* AlBP₂ [No. 160], uniaxial strain ε = +1.6% along [0001]: optB88-vdW theoretical smallest direct gap 1.514 eV
* Ta3Ru2Al3 [Pmm2]: revTPSS density of states within about 0.2 eV of the Fermi level 0.546 states/eV per atom
* RbAuF4 [I4/mcm]: r2SCAN theoretical band gap 3.04 eV
* Sc3InN4 [R-3m]: PET-OMAD-S (machine-learned potential) volume 11.5 Å³/atom
* Rb2HfO3 [Cmcm]: r2SCAN electronic permittivity 2.97, lowest optical vibration at Γ 20 cm⁻¹, highest vibration at Γ, with the longitudinal shift 746 cm⁻¹
* LuAlF6 [P42/n]: r2SCAN, of the electrons alone, at long wavelengths refractive index 1.399, birefringence 0.000
* Tl2O3 [Pmma]: r2SCAN formation energy -0.72 eV/atom; vs experiment: Tl2O3 (Ia-3): formation enthalpy = -390.6 kJ/mol (298 K)
* α-sodium cobalt oxide, -0.5% equibiaxial strain in (0001): r2SCAN volume 9.2 Å³/atom
* (0001)-oriented Os₃W₃Zr₂La surface [No. 164]: r2SCAN work function 2.35 eV
* Bi₃LaS₆ [No. 11]: r2SCAN+rVV10 density 6.33 g/cm³, energy above competing phases 21 meV/atom, cohesive energy 3.99 eV/atom
* Mo₃KO₉ [No. 8]: r2SCAN+rVV10 formation energy -2.07 eV/atom
* zinc-blende GaAs [F-43m], +3% uniaxial strain along [001]: PBEsol (remark: doubtful: the gap is so narrow that the bands may be inverted) hole mass (harmonic mean over directions) 0.038 m_e; vs experiment: unstrained GaAs (F-43m): hole mass = 0.45 m_e (valence band mass)
* AlGaO₃ [No. 148]: LDA depth of absorption at 30.4 nm by TDDFT 17.8 nm, depth of absorption at 58.4 nm by TDDFT 6.1 nm, reflectance at 30.4 nm by TDDFT 1.03 %, reflectance at 58.4 nm by TDDFT 24.2 %
* PdMgBiRbO₆ [No. 182]: r2SCAN+rVV10 volume 16.8 Å³/atom
* akimotoite (MgSiO3) [R-3], at 12 GPa: rigid-ion Morse (force field) volume 8.8 Å³/atom; vs experiment: MgSiO3 (R-3) at ambient pressure: volume = 8.75 Å³/atom (diffraction)
* Al₄P₃As [No. 160]: PET-MAD-S 1.6 (machine-learned potential) formation energy -0.70 eV/atom
* Fe₃Te [No. 129]: r2SCAN+rVV10 volume 17.8 Å³/atom
* Mo2CoB2 [P4/mbm]: r2SCAN (remark: the magnetic order is undecided) net magnetic moment 0.00 μB/atom
* NbHfCN [No. 156]: PBEsol lowest optical phonon at the zone centre (negative if imaginary) 163.7 cm⁻¹, resistivity from phonons at 300 K (in the basal plane) 32.94 μΩ cm, resistivity from phonons at 300 K (along c) 15.53 μΩ cm, electron-phonon coupling constant λ 0.286, electrons' mean free path at 300 K 12.91 nm
* AuNaK [No. 69]: r2SCAN phonon-limited resistivity at 300 K 13.6 μΩ cm
* Zn₄CdMgO₆ [No. 146]: MS2 theoretical smallest direct gap 0.969 eV
* La₂GeI₂ [No. 166]: rev-vdW-DF2 volume 37.1 Å³/atom; vs experiment: volume = 37.51 Å³/atom (diffraction)
* LiCuS [Cmcm]: r2SCAN, of the electrons alone, at long wavelengths birefringence 0.252, refractive index 2.714
* D022 titanium trialuminide [No. 139], at 6 GPa: LDA volume 14.3 Å³/atom
* PtCOCl₂ [No. 81]: r2SCAN+D4 net magnetic moment 0.00 μB/atom
* V₃S₄ (trivanadium tetrasulfide) [No. 12]: r2SCAN largest atomic moment 1.84 μB, magnetisation 0.00 T, size of the spin polarisation at Fermi level 0.0 %, lead of parallel spins over the best other order -107 meV per magnetic atom
* SrGa2Se4 [Cccm]: r2SCAN+rVV10 formation energy -1.23 eV/atom
* CrTiAs₂ [No. 164]: PBEsol density 6.38 g/cm³, states at Fermi level 0.52 per eV per atom
* InBePO₄ [No. 33]: r2SCAN, of the electrons alone, at long wavelengths birefringence 0.301, refractive index 2.011
* GaIn₃Se₄ [No. 156], uniaxial strain ε = -2% along [11̄00]: PBE0@PBE theoretical band gap 1.76 eV
* defect chalcopyrite zinc aluminum selenide: DD-r2SCANH with spin-orbit coupling theoretical band gap 3.80 eV; vs experiment: band gap = 3.52 eV (13 K, optical energy gap)
* RbICl [No. 84]: PBE density 1.81 g/cm³, energy above competing phases 47 meV/atom, cohesive energy 2.45 eV/atom